compound, space group, case, method, remark, result, measured
KFe2Mo2O10H3, C2/m, -, r2SCAN+U, -, electron density-of-states effective mass 5.2 mₑ; conduction band effective density of states Nc at 300 K 3e+20 cm^-3; ΔE to next CB (same spin) 0.03 eV; mh* 14 mₑ; mdh* 17 mₑ; hole effective density of states (Nv) at 300 K 1.7e+21 cm^-3, -
film of cubic Cu(110) on cubic AlSb(110), -, -, r2SCAN+rVV10, -, minimum interfacial distance 2.47 Å; interface dipole 0.157 eV, -
Fd-3m CoCr2O4(110) on F-43m InP(110), -, -, r2SCAN+rVV10 with HSE06 band edges, -, valence band offset of CoCr2O4 with respect to InP -0.916 eV; conduction band offset of CoCr2O4 with respect to InP 1.56 eV, -
zinc-blende ZnSe, -, -, DFT-LDA, -, calculated direct band gap 1.260 eV, band gap = 2.6 eV (cubic)
Ca6S5, C2/m, -, r2SCAN+rVV10, -, ω_max 325 cm^-1; highest zone-center longitudinal optical phonon frequency 325 cm^-1; average phonon wavenumber 197 cm^-1; θD (from mean phonon frequency) 377 K; maximum phonon gap 0 cm^-1; zero-point energy correction 36.6 meV atom⁻¹, -
PbAl2S4, Cccm, holes in the valence band, r2SCAN + spin-orbit coupling, -, thermopower at 300 K for a doping level of 1e+18 cm⁻³ 629 uV/K; thermopower at 300 K for a doping level of 1e+19 cm⁻³ 432 uV/K; thermopower at 300 K for a doping level of 1e+20 cm⁻³ 240 uV/K; thermopower at 300 K for a doping level of 1e+21 cm⁻³ 84 uV/K, -
K3VO3Se, P21/m, -, r2SCAN meta-GGA, -, hole mass along the b-axis 4.6 mₑ; hole mass mh at 10 degrees from [10−1] 31 mₑ, -
Al2Se3, C2/c, -, r2SCAN meta-GGA, -, atomic volume 21.3 Å^3/atom, Al2Se3 (Cc): volume = 24.63 Å³/atom (diffraction)
film of cubic ScPd3(110) on monoclinic MgV2O6(001), -, -, r2SCAN+rVV10, this method failed a lab check: work of separation, work per unit area to separate the interface into two free surfaces 1.45 J/m^2, -
antiperovskite Er3AlC, -, -, r2SCAN + spin-orbit coupling, "The undoped crystal's own electrons and holes change the coefficient by 10 μV/K or more up to 10²⁰ per cm³ at 300 K, up to 10²¹ at 600 K and up to 10²¹ at 900 K, and the second set's often at heavier doping and lower temperature too. Those values, of which some even have their sign reversed, hang on the overlap, and on giving electrons and holes the same relaxation time. r2SCAN can close a real gap. In the DFT code and without spin-orbit coupling, HSE06 gives these bands no gap", intrinsic S at T = 300 K (DOS scattering model) 3 uV/K; intrinsic S at T = 600 K (DOS scattering model) -16 uV/K; intrinsic S at T = 900 K (DOS scattering model) -34 uV/K, -
MgAu8In2, Immm, -, r2SCAN meta-GGA, -, real permittivity ε′ at 633 nm -16; ε″(633 nm) 9.7, -
RbReO2F4, P-421m, -, r2SCAN+rVV10, -, unsigned quadrupole coupling constant (QCC) of Re 1142 MHz; highest Re NQR frequency 308 MHz; main component Vzz of the EFG tensor at O 7.92 ×10²¹ V/m²; oxygen electric field gradient (EFG) asymmetry parameter 0.22; unsigned quadrupole coupling constant (QCC) of O 4.91 MHz; highest O NQR frequency 1.46 MHz, -
Ba2CaCuMn2F14, C2/c, -, r2SCAN+U, -, copper site moment -0.76 μ_B; manganese site moment 3.25 μ_B, -
ZrRuIrIn, F-43m, -, r2SCAN meta-GGA, -, C_abs/V of a small sphere in water (400–700 nm) 8.8 μm²/μm³; C_abs/V of a small sphere in water (700–1350 nm) 2.7 μm²/μm³, -
AgMnP2S6, C2, -, r2SCAN+rVV10, -, atomic volume 20.6 Å^3/atom, -
MgZrGa2, P4/mmm, -, r2SCAN meta-GGA, -, "photon-energy span of the hyperbolic band 0.00 eV; C*ab 3; lightness index L* 78; colour coordinate a* 1; b* -3; minimum principal-axis plasma energy ħω_p,min 5.31 eV", -